According to r2SCAN meta-GGA, Sr4HgPb2 (R-3m) has a lattice constant a of 5.718 Å, a lattice constant c of 28.00 Å, a density of 6.066 g/cm³ and a mean distance to the nearest neighbour of 3.476 Å.
According to r2SCAN meta-GGA, BaTiRuO6 (P-31m) has a lattice constant a of 5.265 Å, a lattice constant c of 11.07 Å, a density of 4.776 g/cm³, a mean distance to the nearest neighbour of 2.002 Å, a shortest distance from Ru to its first shell of neighbours of 1.919 Å and a longest distance from Ru to its first shell of neighbours of 1.919 Å.
At the r2SCAN meta-GGA level, Ta3Mo5 (C2) shows a lattice constant a of 5.529 Å, a lattice constant b of 9.099 Å, a lattice constant c of 5.524 Å, a density of 12.94 g/cm³, a mean distance to the nearest neighbour of 2.743 Å and a β of the conventional cell of 109.2 °.
At the r2SCAN meta-GGA level, ZrNi2P2 (I4/mmm) shows a lattice constant a of 3.692 Å, a lattice constant c of 9.457 Å, a density of 6.968 g/cm³ and a mean distance to the nearest neighbour of 2.349 Å.
According to HSE06+D3, NO2 (P-1) (at 3 GPa) has a lattice constant a of 3.819 Å, a lattice constant b of 3.779 Å, a lattice constant c of 4.934 Å, a density of 2.252 g/cm³, a mean distance to the nearest neighbour of 1.187 Å and a shortest distance from O to its first shell of neighbours of 1.187 Å. Experiment gives NO2 (solid, Im-3) at ambient pressure a density of 1.979 g/cm³ (78 K).
At the r2SCAN meta-GGA level, HfNb3CN2 (C2) shows a lattice constant a of 6.306 Å, a lattice constant b of 8.803 Å and a lattice constant c of 4.446 Å.
According to DFT (PBEsol), the point defect P_S (8-fold site) in cerium disulfide (P4/nmm) (1/16 substitution) has a lattice constant a of 3.965 Å, a lattice constant c of 7.688 Å, a mean distance from the doped site to its 8 nearest neighbours of 2.702 Å and a change in volume per atom of -0.002 %.
According to rVV10, the point defect Gd_Bi in rhombohedral bismuth selenide (R-3m) (1/14 substitution) has a lattice constant a of 4.229 Å, a lattice constant c of 29.14 Å, a mean distance from the doped site to its 6 nearest neighbours of 2.943 Å and a change in volume per atom of -0.069 %.
At the r2SCAN meta-GGA level, the point defect C_Ge in orthorhombic copper zinc germanium sulfide (1/4 substitution) shows a lattice constant a of 7.311 Å, a lattice constant b of 6.398 Å, a lattice constant c of 6.094 Å, a mean distance from the doped site to its 4 nearest neighbours of 1.892 Å and a change in volume per atom of -3.860 %.
According to AM05, rhombohedral bismuth telluride (R-3m) (remark: it relaxed far from the starting structure) has a lattice constant a of 4.368 Å and a lattice constant c of 45.776 Å. When it is measured, a = 4.383, c = 30.487 Å (293 K, maximum-melting composition, slightly Bi-rich).
According to HSE06 hybrid DFT, NaMoTl2F6 (Fm-3m) (ε_biax = +1% in the (111) plane) has a lattice constant a of 8.743 Å, a density of 6.380 g/cm³, a mean distance to the nearest neighbour of 2.283 Å, a shortest distance from Na to its first shell of neighbours of 2.316 Å, a longest distance from Na to its first shell of neighbours of 2.316 Å and a strain normal to the (111) plane of -0.973 %. As measured, unstrained NaMoTl2F6 (Fm-3m) has a = 8.649 Å (diffraction). As measured, unstrained NaMoTl2F6 (elpasolite, Fm-3m) has a density of 6.45 g/cm³ (powder).
According to r2SCAN meta-GGA, Ga8P2As4BiSb (I-42m) has a lattice constant a of 5.751 Å, a lattice constant c of 23.04 Å, a density of 5.449 g/cm³ and a mean distance to the nearest neighbour of 2.466 Å.
At the r2SCAN+D3(BJ) level, C20H18 (C2) (at 1.5 gigapascals) shows a lattice constant a of 11.54 Å, a lattice constant b of 4.089 Å, a lattice constant c of 13.54 Å, a density of 1.430 g/cm³, a mean distance to the nearest neighbour of 1.115 Å and a shortest distance from C to its first shell of neighbours of 1.081 Å. As measured, C20H18 (C2) has a = 12.057, b = 4.742, c = 13.08 Å (single crystal, 130 K, single-crystal X-ray diffraction, on the paper's own axes).
According to r2SCAN+rVV10, GaAl3N3Sb (P3m1) has a lattice constant a of 3.098 Å, a lattice constant c of 13.90 Å, a density of 4.518 g/cm³ and a mean distance to the nearest neighbour of 2.007 Å.
At the DFT (PBEsol) level, ScIrCoIn (F-43m) shows a lattice constant a of 6.274 Å.
According to HSE06 hybrid DFT, 6H-ZnS (P63mc) (-1.5% uniaxial strain along [11-20]) (remark: doubtful: the cell may not be fully relaxed) has a lattice constant a of 3.833 Å, a lattice constant c of 18.84 Å, a density of 4.095 g/cm³ and a mean transverse strain of 0.401 %. As measured, unstrained ZnS (6H, P63mc) has a = 3.82, c = 18.72 Å and a density of 4.099 g/cm³.
At the r2SCAN meta-GGA level, rock-salt LaP (Fm-3m) shows a lattice constant a of 6.066 Å, a density of 5.056 g/cm³, a mean distance to the nearest neighbour of 3.033 Å and a mean distance from La to its 6 nearest neighbours of 3.033 Å. Experimentally, it has a = 6.035 Å (B1) and a density of 5.157 g/cm³ (X-ray).
According to BLYP, LuAu2 (I4/mmm) has a lattice constant a of 3.779 Å and a lattice constant c of 9.088 Å. Experimentally, it has a = 3.623, c = 8.875 Å (MoSi2 type).
At the r2SCAN meta-GGA level, the point defect Al_Cd (next to 1 S and 3 Te) in CdZn3S3Te (P3m1) (1/6 substitution) shows a lattice constant a of 3.973 Å, a lattice constant c of 26.79 Å, a mean distance from the doped site to its 4 nearest neighbours of 2.522 Å and a change in volume per atom of -0.187 %.
According to r2SCAN meta-GGA, orthorhombic lanthanum scandate (Pnma) (ε_biax = +1.6% in the (001) plane) has a lattice constant a of 5.888 Å, a lattice constant b of 8.226 Å, a lattice constant c of 5.604 Å, a density of 5.673 g/cm³, a mean distance to the nearest neighbour of 2.165 Å and a shortest distance from Sc to its first shell of neighbours of 2.101 Å. Experiment gives LaScO3 (Pnma) a = 5.791, b = 8.095, c = 5.68 Å (diffraction, on the paper's own axes). Experiment gives unstrained LaScO3 (perovskite, Pnma) a density of 5.786 g/cm³ (from unit-cell volume).
According to r2SCAN meta-GGA, Pd6SbTe2 (I4mm) (at 7.5 gigapascals) has a lattice constant a of 4.021 Å, a lattice constant c of 20.07 Å, a density of 10.39 g/cm³, a mean distance to the nearest neighbour of 2.664 Å, a shortest distance from Pd to its first shell of neighbours of 2.530 Å and a longest distance from Pd to its first shell of neighbours of 2.848 Å.
According to r2SCAN meta-GGA, Cs2SeI4 (I4/mmm) (ε_biax = -1.5% in the (001) plane) has a lattice constant a of 8.330 Å, a lattice constant c of 10.47 Å, a density of 3.895 g/cm³, a mean distance to the nearest neighbour of 3.149 Å, a shortest distance from Cs to its first shell of neighbours of 3.942 Å and a longest distance from Cs to its first shell of neighbours of 3.942 Å.
At the r2SCAN meta-GGA level, SrTiSi2O7 (Cmcm) shows a lattice constant a of 5.352 Å, a lattice constant b of 14.46 Å, a lattice constant c of 7.083 Å, a density of 3.680 g/cm³ and a mean distance to the nearest neighbour of 1.714 Å.
At the HSE06 hybrid DFT level, the point defect Co_Ge in orthorhombic magnesium germanium nitride (Pna21) (12.5% Co doping) shows a lattice constant a of 5.508 Å, a lattice constant b of 6.592 Å, a lattice constant c of 5.166 Å, a mean distance from the doped site to its 4 nearest neighbours of 1.880 Å and a change in volume per atom of 0.217 %.